DFT results

With DFT-r2SCAN, we obtain for Zr6Rh5Pd (Immm, no. 71) an interband contribution to ε_2 at 0.5 eV of 108, an interband contribution to ε_2 at 0.75 eV of 38, an interband contribution to ε_2 at 1 eV of 27, an interband contribution to ε_2 at 1.25 eV of 21, an interband contribution to ε_2 at 1.5 eV of 14 and an interband contribution to ε_2 at 2 eV of 8.3.
Calculations on the (001) surface of CaCo4Sn6 (I-42m) (13.9 Å film) with DFT-HSE06 yield a vacuum work function of 4.47 eV.
With DFT-r2SCAN, we obtain for Mg2Rh2Zn (P4/mbm, no. 127) a ρ × λ (worst axis) of 41.0 ×10⁻¹⁶ Ω m².
With r2SCAN+rVV10, we obtain for non-crystalline SiO2–B2O3 (78 mol% SiO2, 22 mol% B2O3) (remark: a learned potential made the glass) a specific heat capacity in the harmonic approximation at 100 K of 0.287 J/(g K), a specific heat capacity in the harmonic approximation at 150 K of 0.436 J/(g K), a specific heat capacity in the harmonic approximation at 200 K of 0.565 J/(g K), a specific heat capacity in the harmonic approximation at 250 K of 0.677 J/(g K), a specific heat capacity in the harmonic approximation at 300 K of 0.774 J/(g K) and a specific heat capacity in the harmonic approximation at 400 K of 0.928 J/(g K).
With r2SCAN+rVV10, we obtain for RaCmCl5 (C2/c, no. 15) a hole mass 18° off [10−1] of 0.91 m_e, a hole mass 5° off [101] of 1.9 m_e and an effective hole mass parallel to b of 8.6 m_e.
Calculations on CsRbMgSe2 (I-4m2, no. 119) with DFT-PBEsol (remark: doubtful) yield a direction-averaged optical dielectric constant of 4.762 and a n_∞ (orientational average) of 2.182.
Experimentally, Fe2SiO4 (Pnma) has a refractive index of 1.88 (fayalite, at 589 nm, single value for birefringent crystal), an electronic permittivity of 3.5 (along b, 295 K, oscillator fit to polarized infrared reflectance) and a size of the birefringence of 0.052 (fayalite). With r2SCAN+U shifted to the HSE06 gap, we obtain for fayalite (Fe2SiO4) a refractive index n (λ → ∞) of 1.83, an electronic contribution to the dielectric constant of 3.35, a RI at 589 nm of 1.86, a long-wavelength refractive-index anisotropy of 0.031, a 589 nm birefringence of 0.034 and an Abbe value of 38.
Calculations on the Mg(Ti) defect in Mg2Ti3O8 (P6_3mc, no. 186) with DFT-HSE06 yield an ε(0/1−) − E_v of 1.20 eV, an E_c − ε(0/1−) of 3.20 eV, an ε(1−/2−) − E_v of 1.50 eV and an E_c − ε(1−/2−) of 2.89 eV.